According to a learned potential, harmonic, at constant volume, on a structure that the potential relaxed and DFT didn't, HoO(OH) (Pmn2_1) has a harmonic vibrational heat capacity at T = 298 K using a machine-learning force field (MLFF) of 69.2 J/(mol K).
At the a learned potential, harmonic, at constant volume, on a structure that the potential relaxed and DFT didn't level, CuSb5S8 (P-1) shows a harmonic vibrational heat capacity at T = 298 K using a machine-learning force field (MLFF) of 325 J/(mol K).
According to a learned potential, harmonic, at constant volume, on a structure that the potential relaxed and DFT didn't, Hg2Ta2O7 pyrochlore has a harmonic vibrational heat capacity at T = 298 K using a machine-learning force field (MLFF) of 220 J/(mol K).
At the a learned potential, harmonic, at constant volume, on a structure that the potential relaxed and DFT didn't level, SbTeO3F (P2_1) shows a harmonic vibrational heat capacity at T = 298 K using a machine-learning force field (MLFF) of 120.0 J/(mol K).
At the a learned potential, harmonic, at constant volume, on a structure that the potential relaxed and DFT didn't level, α-LiAlO2 (R-3m) shows a harmonic vibrational heat capacity at T = 298 K using a machine-learning force field (MLFF) of 66.0 J/(mol K). In experiments on it, the heat capacity is 67.83 J/(mol K) (α, 298.15 K).
According to PET-OMat, harmonic, at constant volume, on a structure that the potential relaxed and DFT didn't, Co3(PO4)2(OH)2 (P-1) has a harmonic vibrational heat capacity at T = 298 K using a machine-learning force field (MLFF) of 260 J/(mol K).
According to a learned potential, harmonic, at constant volume, on a structure that the potential relaxed and DFT didn't, Al2SiCN2 (P6_3mc) has a harmonic vibrational heat capacity at T = 298 K using a machine-learning force field (MLFF) of 85.8 J/(mol K).
At the a learned potential, harmonic, at constant volume, on a structure that the potential relaxed and DFT didn't level, GdScReH6 (F-43m) (element: H) shows a harmonic vibrational heat capacity at T = 298 K using a machine-learning force field (MLFF) of 118.8 J/(mol K).
At the PET-OMAD, harmonic, at constant volume, on a structure that the potential relaxed and DFT didn't level, SrCdBiH (P63mc) (element: Sr) shows a harmonic vibrational heat capacity at T = 298 K using a machine-learning force field (MLFF) of 85.6 J/(mol K).
According to a learned potential, harmonic, at constant volume, on a structure that the potential relaxed and DFT didn't, AlSnTaO6 (P4_2nm) has a harmonic vibrational heat capacity at T = 298 K using a machine-learning force field (MLFF) of 159.3 J/(mol K).
At the a learned potential, harmonic, at constant volume, on a structure that the potential relaxed and DFT didn't level, CoIrSb2 (P-3m1) (element: Sb) shows a harmonic vibrational heat capacity at T = 298 K using a machine-learning force field (MLFF) of 95.2 J/(mol K).
According to a learned potential, harmonic, at constant volume, on a structure that the potential relaxed and DFT didn't, Hg2InGa3Te8 (P-4) has a harmonic vibrational heat capacity at T = 298 K using a machine-learning force field (MLFF) of 337 J/(mol K).
At the a learned potential, harmonic, at constant volume, on a structure that the potential relaxed and DFT didn't level, ZnGa4 (P4/mcc) shows a harmonic vibrational heat capacity at T = 298 K using a machine-learning force field (MLFF) of 122.0 J/(mol K).
At the a learned potential, harmonic, at constant volume, on a structure that the potential relaxed and DFT didn't level, Pb3ScF9 (R-3) shows a harmonic vibrational heat capacity at T = 298 K using a machine-learning force field (MLFF) of 291 J/(mol K).
According to PET-MAD, harmonic, at constant volume, on a structure that the potential relaxed and DFT didn't, ThRu2 (P6_3/mmc) has a harmonic vibrational heat capacity at T = 298 K using a machine-learning force field (MLFF) of 72.6 J/(mol K).
According to a learned potential, harmonic, at constant volume, on a structure that the potential relaxed and DFT didn't, Lu3GaO6 (R-3) has a harmonic vibrational heat capacity at T = 298 K using a machine-learning force field (MLFF) of 196 J/(mol K).
According to PET-OMAD, harmonic, at constant volume, on a structure that the potential relaxed and DFT didn't, PdAuPb2 (P-3m1) has a harmonic vibrational heat capacity at T = 298 K using a machine-learning force field (MLFF) of 98.4 J/(mol K).
At the a learned potential, harmonic, at constant volume, on a structure that the potential relaxed and DFT didn't level, rock-salt AgBr (element: Ag) shows a harmonic vibrational heat capacity at T = 298 K using a machine-learning force field (MLFF) of 49.2 J/(mol K). As measured, AgBr (Fm-3m) has a heat capacity of 52.4 J/(mol K) (298.15 K, evaluated compilation).
According to a learned potential, harmonic, at constant volume, on a structure that the potential relaxed and DFT didn't, GaSi2P (R3m) has a harmonic vibrational heat capacity at T = 298 K using a machine-learning force field (MLFF) of 82.0 J/(mol K).
According to a learned potential, harmonic, at constant volume, on a structure that the potential relaxed and DFT didn't, MoO3 (Ama2) has a harmonic vibrational heat capacity at T = 298 K using a machine-learning force field (MLFF) of 71.6 J/(mol K). When MoO3 (Pnma) is measured, the heat capacity is 75 J/(mol K) (298.15 K, evaluated compilation).
At the a learned potential, harmonic, at constant volume, on a structure that the potential relaxed and DFT didn't level, Ta3BTe3 (P6_3/m) (element: Te) shows a harmonic vibrational heat capacity at T = 298 K using a machine-learning force field (MLFF) of 161.0 J/(mol K).
According to a learned potential, harmonic, at constant volume, on a structure that the potential relaxed and DFT didn't, Mn2BeB2 (P4/mbm) has a harmonic vibrational heat capacity at T = 298 K using a machine-learning force field (MLFF) of 81.5 J/(mol K).
At the a learned potential, harmonic, at constant volume, on a structure that the potential relaxed and DFT didn't level, RbNaSiO3 (P2_1) shows a harmonic vibrational heat capacity at T = 298 K using a machine-learning force field (MLFF) of 111.0 J/(mol K).
According to a learned potential, harmonic, at constant volume, on a structure that the potential relaxed and DFT didn't, Ag2GaTe2Br (I-4m2) (element: Ag) has a harmonic vibrational heat capacity at T = 298 K using a machine-learning force field (MLFF) of 145.2 J/(mol K).
According to a learned potential, harmonic, at constant volume, on a structure that the potential relaxed and DFT didn't, Na3CuC4 (R3m) has a harmonic vibrational heat capacity at T = 298 K using a machine-learning force field (MLFF) of 163.2 J/(mol K).
According to a learned potential, harmonic, at constant volume, on a structure that the potential relaxed and DFT didn't, LiRh6P4 (P-6m2) has a harmonic vibrational heat capacity at T = 298 K using a machine-learning force field (MLFF) of 245 J/(mol K).
At the a learned potential, harmonic, at constant volume, on a structure that the potential relaxed and DFT didn't level, orthorhombic MoGe2 (element: Ge) shows a harmonic vibrational heat capacity at T = 298 K using a machine-learning force field (MLFF) of 68.7 J/(mol K).
According to a learned potential, harmonic, at constant volume, on a structure that the potential relaxed and DFT didn't, Ta2Ni2H3 (Cm) (element: H) has a harmonic vibrational heat capacity at T = 298 K using a machine-learning force field (MLFF) of 100.8 J/(mol K).
At the a learned potential, harmonic, at constant volume, on a structure that the potential relaxed and DFT didn't level, Ti5As6 (P-31m) shows a harmonic vibrational heat capacity at T = 298 K using a machine-learning force field (MLFF) of 253 J/(mol K).
At the a learned potential, harmonic, at constant volume, on a structure that the potential relaxed and DFT didn't level, TeO2 (P-42_1m) shows a harmonic vibrational heat capacity at T = 298 K using a machine-learning force field (MLFF) of 58.2 J/(mol K). In experiments on TeO2 (P41212), the heat capacity is 63.9 J/(mol K) (298 K).
At the a learned potential, harmonic, at constant volume, on a structure that the potential relaxed and DFT didn't level, Bi2Sn3Se6 (C2/m) shows a harmonic vibrational heat capacity at T = 298 K using a machine-learning force field (MLFF) of 270 J/(mol K).
According to PET-OMAD, harmonic, at constant volume, on a structure that the potential relaxed and DFT didn't, Ba2Ru2B2H (P-4m2) has a harmonic vibrational heat capacity at T = 298 K using a machine-learning force field (MLFF) of 137.2 J/(mol K).